Computed values

Ba4Nb2WO12 (R3m), at 600 K by r2SCAN meta-GGA => median mean free path of heat-carrying phonons 6.4 nm, κ-weighted median phonon speed 2.6 km s⁻¹, median relaxation time τ of the heat carriers 2.0 ps
AlIrCoCr (F-43m, cubic) by r2SCAN meta-GGA => number of electrons in occupied 3d states per Cr atom 5.0, Cr 3d-band center vs. EF (occupied states) -2.19 eV, number of electrons in occupied 3d states per Co atom 7.9, Co 3d-band center vs. EF (occupied states) -1.94 eV, number of electrons in occupied 5d states per Ir atom 8.0, Ir 5d-band center vs. EF (occupied states) -3.66 eV
TiO2(101) (I41/amd)/LaNbO4(010) (C2/c) heterojunction by r2SCAN+rVV10 with HSE06 band edges => hole barrier from TiO2 into LaNbO4 0.36 eV, electron barrier from LaNbO4 into TiO2 -1.31 eV
C18H12CrN3O2 (P-1, triclinic) by r2SCAN+rVV10 => V/N 10 A^3/atom
Na4SrSi3O9 (R32) by r2SCAN meta-GGA => bandgap pressure coefficient αP 81.3 meV/GPa, calculated volume deformation potential of the band gap aV -5.16 eV, calculated direct band gap deformation potential ∂Eg,dir/∂ln V -5.40 eV, incompressibility K 63.4 GPa
chalcopyrite CdSnP2 (I-42d), Ca substituting for Sn, 1 in 10 by r2SCAN+rVV10 (remark: doubtful: the moment doesn't fit the electron count, so bands are partly filled on this k-mesh) => calculated width of the largest electronic gap close to EF 0.811 eV, calculated electronic gap between occupied and empty levels 0.000 eV; vs experiment: CdSnP2 (chalcopyrite, I-42d): band gap = 1.16 eV (300 K, direct, undoped)
InSc3Cu3Ba3O12 (I222, orthorhombic) by r2SCAN+U => electric field gradient (EFG) Vzz at indium nuclei 1.90 ×10²¹ V/m², indium electric field gradient (EFG) asymmetry parameter 0.70, size of the In NMR quadrupolar coupling CQ 35.4 MHz, highest nuclear quadrupole resonance frequency of indium 5.66 MHz
(100) CuP2O6 surface (P2/c, monoclinic) by the study of adsorption in HSE06 (starting from r2SCAN+rVV10's structures) => H2O adsorption energy (HSE06) -0.51 eV
Cu2ZnGeS3.583Se0.417 (I-42m, tetragonal), random alloy by r2SCAN meta-GGA => enthalpy of mixing 3.0 meV per atom, regular-solution interaction parameter 0.065 eV per shared site, crystal density 4.55 g cm⁻³, volume expansion relative to Vegard's rule 0.0 %
Ruddlesden-Popper SnSr2O4 (I4/mmm, tetragonal), pressurized to 3 GPa by TASK => harmonic average of the effective mass of holes over crystal directions 1.457 m₀, median of the energy distribution of optical transitions 11.30 eV
MnSrSO6 (P312, trigonal) by TM => V/N 12 A^3/atom
K6Cd2O5 (Cm) by HSE06 hybrid DFT => calculated smallest valence-to-conduction band separation at the same k-point 2.47 eV, bandgap calculated with spin–orbit coupling (SOC) 2.44 eV
rutile SnO2 (P42/mnm, tetragonal) by HSE06 hybrid DFT (remark: without LO-TO splitting) => highest optical phonon frequency at Γ 776 1/cm; vs experiment: highest zone-centre phonon = 779.5 cm⁻¹ (rutile, powder, 80 K, Raman spectroscopy)
GaCdSbS (R3m, rhombohedral), temperature: 300 K by r2SCAN+rVV10 => frequency ω at which the normalized cumulative κL of 100 nm grains reaches 50% 53 1/cm, frequency ω at which the normalized cumulative κL of 100 nm grains reaches 90% 103 1/cm
Ga4PdLa5 (P4/mmm, tetragonal) by r2SCAN meta-GGA => stiffness coefficient c11 86.6 GPa, stiffness coefficient c12 46.5 GPa, stiffness coefficient c13 45.8 GPa, stiffness coefficient c33 78.2 GPa, stiffness coefficient c44 20.4 GPa, stiffness coefficient c66 39.3 GPa
SnGe2Si6C (Cm, monoclinic) by GGA-PBEsol (remark: doubtful: the gap is so narrow that the bands may be inverted) => conduction-band effective mass 0.27 m₀
RbBe2BO3F2 (R-3c, rhombohedral), B and Be on each other's sites, charge: 0 by r2SCAN meta-GGA => site-exchange energy for two neighboring atoms 1.56 eV
Ca5MgFe4(CO2)2(CO3)12 (P-1) by r2SCAN+U => shear modulus 14 GPa, Young's modulus 37 GPa
Co4Nb3TaP4 (Pm, monoclinic), pressurized to 6 GPa by r2SCAN meta-GGA => V/N 12 A^3/atom
CaNiRuO6 (C2) by r2SCAN+U => phonon free energy Fph(50 K) 70 meV per atom, phonon free energy Fph(100 K) 69 meV per atom, phonon free energy Fph(200 K) 60 meV per atom, phonon free energy Fph(298 K) 45 meV per atom, phonon free energy Fph(600 K) -37 meV per atom, phonon free energy Fph(1000 K) -200 meV per atom
infinite-layer CuCaO2 by r2SCAN meta-GGA => compression modulus 137 GPa; vs experiment: bulk modulus = 96 GPa
NbYB4 (P6/mmm, hexagonal) by r2SCAN meta-GGA => unscreened free-carrier plasma energy ħω_p 4.50 eV, smallest principal Drude plasma energy ħω_p 3.47 eV, energy of the lowest plasmon mode 20.33 eV, absorptance averaged over the solar spectrum in the opaque limit 45 %, luminous transmittance T_lum for a 10 nm thin film 23 %, width of the energy range where the principal components of Re ε differ in sign 0.00 eV
Ir3Rh3Fe2 (Pmmm, orthorhombic) by r2SCAN meta-GGA => bare plasma frequency ωpl 3.96 eV, vF,rms 3.07 ×10⁵ m/s, ρ·λ 11.1 ×10⁻¹⁶ Ω m², smallest principal plasma frequency 3.56 eV, maximum plasma frequency 4.29 eV, ρλ product along the best axis 9.42 ×10⁻¹⁶ Ω m²
Ca4Ta2O9 (P-3c1) by r2SCAN meta-GGA => per-axis rms displacement of Ca atoms from equilibrium at 298 K 0.079 Å, per-axis rms displacement of Ta atoms from equilibrium at 298 K 0.063 Å, per-axis rms displacement of O atoms from equilibrium at 298 K 0.083 Å
Gd4B4O11F2 (C2/c, monoclinic) by r2SCAN meta-GGA => hole eff. mass (a direction) 2.5 m₀, b-axis hole mass mh,b 8.2 m₀, mh* along c 38 m₀
HfTiTe4 (P2/m), Ta substituting for Hf, 1 in 4 by optB88-vdW => near-Fermi-level density of states (DOS, window half-width ≈ 0.4 eV) 0.525 states/eV per atom
ScNa3O3 (Pm-3m, cubic) by DFT-LDA => heat of formation -2.3 eV/atom
Im-3m Nb(110) on P31c Si3N4(10-10) by r2SCAN+rVV10 (remark: this method failed a lab check: work of separation) => work of separation 4.01 J/m^2
Al4FeMn3 (P4/mmm, tetragonal) by GGA-PBEsol => softest optical mode frequency at q = 0 (negative if unstable) 129.0 1/cm
CaGeSiO5 (C2/c, monoclinic), Sb replacing Ge, in the growth limit that most favours this defect by r2SCAN with HSE06 band edges => energy of formation for net charge +1 with the electron chemical potential at the VBM -2.75 eV, energy of formation for net charge 0 with the electron chemical potential at the VBM 2.02 eV, energy of formation for net charge -1 with the electron chemical potential at the VBM 6.28 eV
(101) Sn2AlHf5 surface (I4/mcm, tetragonal), Hf termination above Sn by r2SCAN meta-GGA => work function φ 3.8 eV
CdCu2SiO4 (C2/m, monoclinic) by SevenNet-l3i5 (machine-learned potential) => softest optical mode frequency at q = 0 (negative if unstable) 80.85 1/cm